DFT results

When zinc-blende SiGe [F-43m] is calculated with PET-OMAD-S (machine-learned potential), the volume is 21.2 Å³ per atom.
We ran PET-OMat-S (machine-learned potential) on β-HgS [#216] and found that its volume is 27.0 Å³ per atom. As measured, it has a volume of 25.05 Å³/atom (diffraction).
When ordered Hf0.25Ti0.75 [#47] is calculated with PBE, the volume is 18.7 Å³ per atom.
When Ga2N4ScY [#65] is calculated with r²SCAN, the volume is 11.5 Å³ per atom.
When IrRhS3 [#13] is calculated with r²SCAN, the volume is 15.8 Å³ per atom.
We ran LDA on L10 AuPd and found that its volume is 15.5 Å³ per atom.
When AlCdSbTe [#156] is calculated with r²SCAN, the volume is 32.0 Å³ per atom.
When O2Si [#14] is calculated with r2SCAN+rVV10, the volume is 14.0 Å³ per atom. In the lab, O2Si (P3221) shows a volume of 12.54 Å³/atom (diffraction).
When RhSiSr [#129] is calculated with r2SCAN+rVV10, the volume is 24.3 Å³ per atom.
We ran PBE on OZn (P = 7.5 GPa) and found that its volume is 11.8 Å³ per atom. As measured, OZn (P63mc) at ambient pressure has a volume of 11.90 Å³/atom (293 K, diffraction).
When P2Ta [#191] is calculated with LDA, the volume is 14.2 Å³ per atom.
When CN2Zr3 [#139] is calculated with PET-OMat-S (machine-learned potential), the volume is 12.4 Å³ per atom.